DFT results

According to r2SCAN, HfPdZn11 in C2/m has a cell volume per atom of 14.6 Å³ per atom.

According to revTPSS, cubic silicon hexaboride has a cell volume per atom of 10.0 Å³ per atom. Experimentally, SiB6 (Pm-3m) has a volume of 10.06 Å³/atom (diffraction).

At the r2SCAN level, Nb2HfC3 in P-3m1 shows a cell volume per atom of 11.6 Å³ per atom.

At the PET-MAD-S 1.6 (machine-learned potential) level, KRbMg2Bi2 in P4mm shows a cell volume per atom of 34.7 Å³ per atom.

According to r2SCAN, Ga2CoHf6 in P-62m (no spin) has a cell volume per atom of 19.1 Å³ per atom.

According to EAM (force field), Pd2NiTi in P4/mmm (at 6 GPa) has a cell volume per atom of 14.2 Å³ per atom.

At the r²SCAN+rVV10 level, K6OI2Cl2 in C2/m shows a cell volume per atom of 35.9 Å³ per atom.

At the PBEsol+D3 level, Al4Ga3InSr2Ba2 in I4mm shows a cell volume per atom of 25.9 Å³ per atom.

At the r²SCAN+rVV10 level, Bi2BeK4 in R-3m shows a cell volume per atom of 41.5 Å³ per atom.

According to r2SCAN, zinc selenide (ZnSe) in P4_2/mnm has a cell volume per atom of 23.9 Å³ per atom. Experiment gives ZnSe (F-43m) a volume of 22.55 Å³/atom (diffraction).

According to HSE06, Sn2AsS in R-3m has a cell volume per atom of 23.8 Å³ per atom.

According to vdW-DF2, TiNiSb in F-43m has a cell volume per atom of 19.0 Å³ per atom. Measurements on it find a volume of 16.92 Å³/atom (diffraction).

At the revTPSS level, Mg4SrGe3 in P4/mmm shows a cell volume per atom of 22.1 Å³ per atom.

According to r2SCAN, NaYSeTe in I212121 (+0.8% biaxial strain in the (001) plane) has a cell volume per atom of 33.7 Å³ per atom.

According to PBEsol, Co4Pt4Fe in I4/mmm has a cell volume per atom of 12.7 Å³ per atom.

According to PBEsol, orthorhombic PVO4 in Cmcm (spins parallel) has a cell volume per atom of 10.6 Å³ per atom. When PVO4 (Cmcm) is measured, the volume is 10.65 Å³/atom (diffraction).

At the r2SCAN level, Eu4STe3 in C2/m shows a cell volume per atom of 32.6 Å³ per atom.

According to HSE06+D3, MnWO3(SeO4) in P21/c has a cell volume per atom of 12.7 Å³ per atom.

At the r2SCAN level, GaAu2Pd5 in I4/mmm shows a cell volume per atom of 15.4 Å³ per atom.

According to MACE-MPA-0 (machine-learned potential), MgAgAsS4 in I-4 has a cell volume per atom of 23.5 Å³ per atom.

At the PET-MAD-S 1.6 (machine-learned potential) level, AgCdY10 in Pmmm shows a cell volume per atom of 30.6 Å³ per atom.

According to r²SCAN+rVV10, InMg2AgS4 in Pmn2_1 has a cell volume per atom of 23.4 Å³ per atom.

At the SCAN+rVV10 level, Sc2Sr2O5 in P4/mmm (-3% uniaxial strain along [100]) shows a cell volume per atom of 14.4 Å³ per atom.

According to HSE06, GaAlAg2O4 in P-3m1 (3 + 3 superlattice) has a cell volume per atom of 11.5 Å³ per atom.

At the r²SCAN+rVV10 level, ULiSb2S6 in P2_1/c shows a cell volume per atom of 24.1 Å³ per atom.

At the r²SCAN+rVV10 level, Al5Ni in I4/mcm shows a cell volume per atom of 15.4 Å³ per atom.

At the r²SCAN+U level, PuMnTlBr6 in P-31c shows a cell volume per atom of 36.2 Å³ per atom.

At the PBEsol level, Bi2Cr2Ra in I4/mmm (remark: not the ground state) shows a cell volume per atom of 29.4 Å³ per atom.

At the MACE-MPA-0 (machine-learned potential) level, Cu2Ni7 in P-62m shows a cell volume per atom of 11.1 Å³ per atom.

At the HSE06 level, KTaN2 in I-42d shows a cell volume per atom of 18.5 Å³ per atom.

At the revPBE level, AuEuSb in P6_3/mmc shows a cell volume per atom of 28.1 Å³ per atom. As measured, AuEuSb (P63/mmc) has a volume of 26.70 Å³/atom (diffraction).

At the r2SCAN level, AuSr3LiO6 in R-3c shows a cell volume per atom of 13.7 Å³ per atom.